r2SCAN meta-GGA run on Au₂ZnAl (space group P4mm, No. 99) (remark: metallic, and in good metals electrons carry most of the heat) finished: Pugh's ratio B/G = 2.91, longitudinal wave velocity = 3.69 km/s, transverse elastic wave velocity vt = 1.79 km/s, average sound speed v_avg = 2.01 km/s, θ_Debye = 236 K, minimum lattice contribution to the thermal conductivity = 0.63 W/(m K)
HSE06 + SOC run on Ca₃GeO (space group Pnma, No. 62), holes finished: thermoelectric power at 900 K and a carrier density of 1e+18 cm⁻³ = 331 μV K⁻¹, thermoelectric power at 900 K and a carrier density of 1e+19 cm⁻³ = 356 μV K⁻¹, thermoelectric power at 900 K and a carrier density of 1e+20 cm⁻³ = 190 μV K⁻¹, thermoelectric power at 900 K and a carrier density of 1e+21 cm⁻³ = 76 μV K⁻¹
BEEF-vdW run on Nd2AlNO3 (space group I4mm) finished: average volume per atom = 12.5 Å³/atom; vs measured: volume = 12.28 Å³/atom (diffraction)
r²SCAN+D3(BJ)-ATM+SOC run on Ca₄AuAg₂ (space group R3̄m, No. 166), Pt_Ag defect, 1 in 8 (remark: doubtful: it includes the strain energy of another functional's geometry) finished: ΔE_sub = -1.63 eV